HISS predicts that ordered Sn₀.₈Ge₀.₂Se(100) (I4) (13.9 Å film) has a calculated minimum vertical band gap of 0.723 eV.
HSE06 hybrid DFT predicts that KAgO₂ (Pmmm) has a calculated minimum vertical band gap of 2.840 eV.
Experiment gives SnO2 (tetragonal, P42/mnm) a band gap of 3.6 eV. HISS predicts that SnO2 (P21) (remark: doubtful) has a calculated minimum vertical band gap of 5.165 eV.
HSE06+D3 gives C₆H₈O₅ (P2/c) a calculated minimum vertical band gap of 4.303 eV.
M06-SX predicts that ordered GaP₀.₇₅Sb₀.₂₅ (I-42m) has a calculated minimum vertical band gap of 1.636 eV.
DFT-LDA gives C₁₁H₁₇NO₃ (P1) (+1.5% uniaxial strain along [001]) a calculated minimum vertical band gap of 4.166 eV.
HSE06+D3(BJ) predicts that carbon dioxide (Cmce) has a calculated minimum vertical band gap of 8.965 eV and a median photon energy hν for optical transitions of 11.55 eV.
GGA-PBEsol predicts that C2N2Se2 (P212121) has a calculated minimum vertical band gap of 2.202 eV.
r2SCAN meta-GGA gives Cs₂ZnSnTeSe₃ (Cm) a calculated minimum vertical band gap of 1.985 eV.
DD-RSH-CAM gives lanthanum tantalate (Cmc2₁) (+3% biaxial strain in the (100) plane, other dimensions held) a calculated minimum vertical band gap of 6.607 eV.
HISS+SOC gives ordered CsLi₂P₀.₅Sb₀.₅ (Pmm2) a calculated minimum vertical band gap of 1.439 eV.
Measurements on GaTe (P63/mmc) find a smallest direct gap of 1.45 eV (film, optical transmission). mTASK gives gallium telluride (R-3m) a calculated minimum vertical band gap of 1.632 eV.
DD-r2SCANH+SOC predicts that ordered Hg₀.₂Zn₀.₈Te (R3m) (at 0.5 GPa) has a calculated minimum vertical band gap of 1.181 eV.
DD-PBE0 gives Li2LuYSe4 (P2/m) a calculated minimum vertical band gap of 2.626 eV.
evGW@r2SCAN predicts that ordered In₀.₆Al₀.₄P₀.₂Sb₀.₈ (C2) (-1.5% biaxial strain in the (001) plane) has a calculated minimum vertical band gap of 1.443 eV.
HSE06 hybrid DFT predicts that ordered Zn₀.₅Hg₀.₅Se₀.₅Te₀.₅ (P3m1) has a calculated minimum vertical band gap of 0.198 eV.
TPSSh gives Sb₂Se₂Te (R-3m) (at 0.5 GPa) a calculated minimum vertical band gap of 0.808 eV.
TPSS predicts that silicon tetrachloride (I-43m) has a calculated minimum vertical band gap of 6.511 eV.
HSE06 hybrid DFT predicts that Be3Zn3Se5Te (P3m1) has a calculated minimum vertical band gap of 1.836 eV.
DFT-LDA gives potassium ditungstate(010) (P2₁/c) (20.6 Å film) a calculated minimum vertical band gap of 2.709 eV.
RS-DDH predicts that ScAl2N3 (I-4m2) (-2.25% uniaxial strain along [100], other dimensions held) has a calculated minimum vertical band gap of 3.801 eV.
HSE06 hybrid DFT predicts that RbScS₂ (P6₃/mmc) (on the lattice of CsScS2) has a calculated minimum vertical band gap of 3.262 eV.
r2SCAN meta-GGA gives Cd₃PbS₂Te₂ (Pm) (on the lattice of Cd3HgS2Te2) a calculated minimum vertical band gap of 1.162 eV.
TPSSh predicts that C₈H₂₀AuF₆N₄P (C2/m) (at 4 GPa) (remark: doubtful: the k-points may have missed a band edge, or a crossing of bands) has a calculated minimum vertical band gap of 4.503 eV.
HSE06 hybrid DFT predicts that FrCdCl₃ (Pm-3m) (+1.5% shear strain between [110] and [001]) has a calculated minimum vertical band gap of 3.533 eV.
HSE06 hybrid DFT predicts that NaBaAgSnSe₄(100) (I-4) (11.1 Å film) has a calculated minimum vertical band gap of 2.303 eV.
r2SCANh predicts that CuAgGeS2Te (Cm) (+3% biaxial strain in the (010) plane) has a calculated minimum vertical band gap of 1.058 eV, an elastic strain energy of 14.15 meV/atom and an average of the two in-plane principal stresses (tension taken as positive) of 3.162 GPa.
HSE06 hybrid DFT predicts that In2TiO5 (Cmcm) has a calculated minimum vertical band gap of 4.481 eV.
HSE12+SOC predicts that α-PbO2 (Pbcn) has a calculated minimum vertical band gap of 0.837 eV.
DD-r2SCANH predicts that BaLaO2Cl (P4mm) has a calculated minimum vertical band gap of 6.083 eV.
HSE06 hybrid DFT predicts that CsGeO₆Cl (P312) (-1.6% uniaxial strain along [11-20]) has a calculated minimum vertical band gap of 4.431 eV, an elastic strain energy of 2.129 meV/atom and a σ (uniaxial, tension positive) of -2.679 GPa.
HSE06 hybrid DFT predicts that 4H-GeC (P63mc) has a calculated minimum vertical band gap of 4.215 eV and a harmonic average of the effective mass of holes over crystal directions of 0.438 m_0.